Formula; Symmetry; Case; Method; Remark; Result; measured
rhombohedral SrSiF₆; #148; -; PBE; -; "mass density 2.82 g/cm3; energy of cohesion 5.14 eV atom⁻¹"; -
rhombohedral ordered AlP₀.₅Sb₀.₅; #160; -; PBEsol; -; ΔEf -0.3 eV atom⁻¹; -
orthorhombic NiSrSi; #62; -; r²SCAN; -; "mass density 4.39 g/cm3; signed distance to the hull of all other phases (positive above) 13 meV per atom; energy of cohesion 4.24 eV atom⁻¹; electronic density of states at the Fermi level N(EF) 0.52 per eV per atom"; -
rhombohedral PdNiAc₂O₆; #148; -; r²SCAN+U; -; "mass density 9.29 g/cm3; signed distance to the hull of all other phases (positive above) -51 meV per atom"; -
PdBe5; F-43m; -; r²SCAN; -; cell volume per atom 9 Å3/atom; -
rhombohedral MoNbNaO₆; #146; -; r²SCAN, at 0 K, by one route; -; spontaneous polarization 69.3 μC cm⁻²; -
D022 NbAl3; I4/mmm; -; r²SCAN; doubtful; "300 K lattice-scattering resistivity in the basal plane 22.46 μΩ cm; 300 K lattice-scattering resistivity along c 20.52 μΩ cm; electron-phonon coupling strength λ 0.067; average distance an electron travels between collisions at 300 K 49.42 nm"; -
rhombohedral WSSe; #160; sheet, 1 layer thick; LDA; -; cleavage energy 0.2 J m⁻²; -
monoclinic WGdB₃; #11; -; PBE; -; computed Eg 0.0 eV; -
tetragonal ReLiO₄; #113; -; r²SCAN; -; "mass density 6.61 g/cm3; signed distance to the hull of all other phases (positive above) 89 meV per atom; energy of cohesion 5.32 eV atom⁻¹"; ReLiO4 (P-1): density 4.81 g/cm³
orthorhombic CrTmO₃; #62; -; r²SCAN+U; 4f moments left out; "largest site-resolved magnetic moment 2.37 μ_B; magnetisation μ0M 0.00 T; energy of the lowest non-ferromagnetic order relative to the ferromagnetic state -20 meV per magnetic atom"; ordered moment 2.58 μB (for Cr, 4.2 K)
tetragonal MoTi₄Sb; #123; -; r²SCAN; -; "signed distance to the hull of all other phases (positive above) 123 meV per atom; electronic density of states at the Fermi level N(EF) 1.13 per eV per atom"; -
monoclinic SrO; #8; -; r²SCAN; -; net spin moment 0.0 Bohr magnetons per atom; -
orthorhombic CaClF₃; #38; -; HSE06; -; computed Eg 4.4 eV; -
rutile GeO2; P42/mnm; +1% biaxial strain in the (001) plane; PBE; -; computed Eg 1.5 eV; unstrained GeO2 (rutile, P42/mnm): band gap 4.68 eV (10 K, optical absorption)
YInS2; R-3m; -; r²SCAN+rVV10; -; "hole effective mass in the heaviest direction 0.56 m_0; energy separation to the next band at the valence band maximum 1.67 eV; smallest vertical gap to the next band up among states near the conduction band edge 0.08 eV; smallest separation ΔE_min to the next band for near-edge hole states 1.58 eV; limited conduction-band density-of-states mass 2.29 m_0"; -
rock salt TiN; -; -; PBE; -; "near-Fermi-level density of states (DOS, window half-width ≈ 0.2 eV) 0.426 states/eV per atom; average Fermi velocity 6.998 10⁵ m/s; free-carrier plasma energy averaged over all directions 7.641 eV; bulk resistivity × MFP, directional mean 6.085 10⁻¹⁶ Ω m²"; plasma energy 7 eV
tetragonal NbSiSb (001); #129; -; RPBE; -; "activation barrier Ea for dissociating gaseous H₂ on the surface, calculated with the RPBE functional 1.33 eV; RPBE transition-state energy for H₂ dissociation 1.33 eV; RPBE dissociative adsorption energy of H₂ (adjacent fragments) 0.99 eV"; -
orthorhombic CuCo₄Y; #65; -; r²SCAN; -; "largest site-resolved magnetic moment 1.83 μ_B; magnetisation μ0M 0.84 T; unsigned degree of spin polarisation at EF 55 %; energy of the lowest non-ferromagnetic order relative to the ferromagnetic state 4.2 meV per magnetic atom"; -
L21 Zn₂AuCu; -; -; PBE; -; ΔEf -0.1 eV atom⁻¹; -
tetragonal ZnBeSe₄C₄N₄; #81; -; r²SCAN; -; net spin moment 0.0 Bohr magnetons per atom; -
hexagonal Li₃Sb; #194; -; PBE; -; electron effective mass m* 0.29 m_0; -
WS₂ with a WSe₂ content of 10% and niobium doping of 10^20.6 cm⁻³, for a growth temperature of 1100 °C and an anion share of 0.6; -; -; VASP (PBEsol with hybrid band edges); -; "log₁₀(p/cm⁻³) 20.60; log10 of the solid solubility limit in atoms/cm³ 20.43; thermodynamic supersaturation 0.118 eV"; -
monoclinic Rh₃Li₂NaO₆; #12; -; LDA; -; computed Eg 1.2 eV; -